Simulation summary

Sr3Bi2O8 (R-3m) | GGA-PBEsol | formation energy from the elements: -1.77 eV per atom
Y8BSe3S4 (R-3m) | r²SCAN | formation energy from the elements: -2.00 eV per atom
Ba3CaTe2Se2 (Imm2) | HSE | formation energy from the elements: -2.07 eV per atom
Li8Ba2Bi3Sb (Pm) | r²SCAN (remark: doubtful: it includes the strain energy of another functional's geometry) | formation energy from the elements: -0.85 eV per atom
CaZrO3 (R-3) | HSE | formation energy from the elements: -3.42 eV per atom [expt.: CaZrO3 (Pnma): formation enthalpy -1765.2 kJ/mol (298 K)]
Cs2PaI4Br2 (C2/m) | r2SCAN+rVV10 | formation energy from the elements: -1.65 eV per atom
Ru2RhAl3 (Cmmm) | OFR2 | formation energy from the elements: -0.81 eV per atom
NaCaBi (F-43m) | MS0 | formation energy from the elements: -0.67 eV per atom
ZnSn4SeTe4 (I4mm) | AM05 | formation energy from the elements: -0.25 eV per atom
LuCuSe2 (Pnma) | r²SCAN | formation energy from the elements: -1.36 eV per atom
LaMg4Ag5 (P4/mmm) | r²SCAN | formation energy from the elements: -0.20 eV per atom
chalcopyrite ZnSiSb2 | HSE | formation energy from the elements: -0.03 eV per atom
K2Mn2Br7 (P-1) | r2SCAN+U+rVV10 | formation energy from the elements: -1.34 eV per atom
(OF2)(PF5) (C2/m) | r2SCAN+rVV10 | formation energy from the elements: -1.89 eV per atom
Ba2Mg3Au2 (C2/m) | r²SCAN | formation energy from the elements: -0.50 eV per atom
Ce0.5La0.5Fe2P2 (I4/mmm), random substitutional alloy | r²SCAN | formation energy from the elements: -0.90 eV per atom
NbVN (P4/nmm) | SevenNet-l3i5 (machine-learned potential) | formation energy from the elements: -0.85 eV per atom
Na2ZnGeTe4 (I-4) | GGA-PBEsol (remark: doubtful: it relaxed to a cell whose proportions differ from the given one's by over 8%) | formation energy from the elements: -0.43 eV per atom
Er2ZnGe4 (Amm2) | r2SCAN+rVV10 | formation energy from the elements: -0.54 eV per atom
Zr6RuO (P-1) | r²SCAN | formation energy from the elements: -0.89 eV per atom
Ca2MnNpO6 (R-3) | r2SCAN+U | formation energy from the elements: -3.09 eV per atom
Sr2Pt4AgBi3 (P-4m2) | GGA-PBEsol | formation energy from the elements: -0.47 eV per atom
BaPaBr6 (C2/m) | r2SCAN+rVV10 | formation energy from the elements: -1.96 eV per atom
AuPO2 (Pm) | r2SCAN+D3(BJ) | formation energy from the elements: -1.24 eV per atom
rock-salt GaN | vdW-DF3-opt1 | formation energy from the elements: -0.18 eV per atom [expt.: GaN (P63mc): formation enthalpy -100 kJ/mol, or -0.54 eV/atom]
K3CoCl5 (Pnma) | r2SCAN+U+rVV10 | formation energy from the elements: -1.85 eV per atom
MgCdAt4 (I-4), 1 + 1 superlattice | PET-MAD-S 1.6 (machine-learned potential) (remark: doubtful: it relaxed to a cell whose proportions differ from the given one's by over 8%) | formation energy from the elements: -0.89 eV per atom
Cu3Sb (P63/mmc) | MS1 | formation energy from the elements: 0.03 eV per atom [expt.: Cu3Sb (phase not stated): formation enthalpy -2.5 kcal/mol (298 K)]
ScPdNi4 (F-43m) | r²SCAN | formation energy from the elements: -0.36 eV per atom
Bi4CdTe7 (P-3m1) | optB86b-vdW | formation energy from the elements: -0.24 eV per atom
Ca2NCl (P63/mmc) | r²SCAN | formation energy from the elements: -1.82 eV per atom
Cu2OF2 (Fddd) | r²SCAN | formation energy from the elements: -1.34 eV per atom